r2SCAN+rVV10 gives ZnAlGe2Te5 (No. 156) a volume of 29 Å³/atom.

As measured, Ba2TiO4 (P21/c) has a formation enthalpy of -2243 kJ/mol. GGA-PBEsol gives monoclinic Ba2TiO4 a formation energy of -3.1 eV/atom.